Computed values

Within AM05, TaRu2Al (P4/mmm) is found to have a V/N of 14 A^3/atom. Y2NiTe6 (Amm2) was studied in r2SCAN+rVV10, where its magnetization M equals 0.0 Bohr magnetons per atom. Within r2SCAN+rVV10, Sn₂BiSe₂I₃ (Cmc2₁) is found to have an enthalpy of formation of -0.5 eV atom⁻¹. Within PBE+D3(BJ), a sheet of Sc₂CdSe₄ (parallel bilayer, Se-on-Sc stacking) is found to have an interlayer binding energy of the bilayer of 0.317 J/m2. CdI2-type HfSe₂ (biaxial ε∥ = -0.5%, (0001) plane) was studied in PBE+D3(BJ) (remark: doubtful: the gap is so narrow that the bands may be inverted), where its conduction-band effective mass equals 0.38 m₀. ZrOF2 (P4/mmm) was studied in GGA-PBE, where its enthalpy of formation equals -3.5 eV atom⁻¹. Within r2SCAN+U, CrLiO₂ (Pmmn) is found to have a magnetization M of 0.0 Bohr magnetons per atom. L12 In₃Sc was studied in r²SCAN, where its V/N equals 23 A^3/atom. Experimentally, it has a volume of 22.18 Å³/atom (diffraction).